DFT results

formula & space group & case & functional & result & measured \\
\hline
Sc5GeO5 & C2/m, no. 12 & - & DFT-r2SCAN & electrons per atom (filled shells, Sc 3d) 1.5; band centre from the Fermi level (filled shells, Sc 3d) -4.33 eV; electrons per atom (filled shells, Ge 4s) 1.3; band centre from the Fermi level (filled shells, Ge 4s) -9.49 eV; electrons per atom (filled shells, Ge 4p) 3.4; band centre from the Fermi level (filled shells, Ge 4p) -2.57 eV & - \\
Ca2Ni2Ga & Immm, no. 71 & - & DFT-r2SCAN & nearest neighbours (Ni–Ga) 2.40 Å; nearest neighbours (Ca–Ni) 2.99 Å & - \\
LaGdO3 (lanthanum gadolinium oxide) & Pnma, no. 62 & - & DFT-r2SCAN & Neel temperature 2.6 K; mean field temperature 3.8 K; Curie Weiss temperature -4.1 K; magnon bandwidth 0.28 meV; fastest magnon speed 0.12 km/s; slowest magnon speed 0.08 km/s & - \\
Co2NiSi & Cmcm, no. 63 & - & DFT-r2SCAN & computed band gap 0.00 eV & - \\
LaF3 (lanthanum trifluoride) & P63cm, no. 185 & (11-20) surface plane, top layer a half layer of F, then F, from the bulk band edges & DFT-r2SCAN & surface ionization energy 8.94 eV & LaF3 (P-3c1): surface ionisation energy 11.7 eV (film, ultraviolet photoemission threshold) \\
Ni3FeSe4 & P-43m, no. 215 & - & DFT-r2SCAN & site moments (Ni) -0.70 μB; site moments (Fe) 2.70 μB; site moments (Se) -0.08 μB & - \\
ScCoCuIn & F-43m & - & DFT-r2SCAN & electrons per atom (filled shells, In 5s) 1.2; band centre from the Fermi level (filled shells, In 5s) -6.53 eV; electrons per atom (filled shells, In 5p) 2.9; band centre from the Fermi level (filled shells, In 5p) -2.97 eV & - \\
ScHBr2 & P63/mmc, no. 194 & - & r2SCAN+rVV10 & field gradient Vzz (Sc) 1.62 ×10²¹ V/m²; field gradient's asymmetry (Sc) 0.00; quadrupole coupling size (Sc) 8.62 MHz; highest NQR line (Sc) 1.85 MHz; field gradient Vzz (H) -0.50 ×10²¹ V/m²; field gradient's asymmetry (H) 0.00 & - \\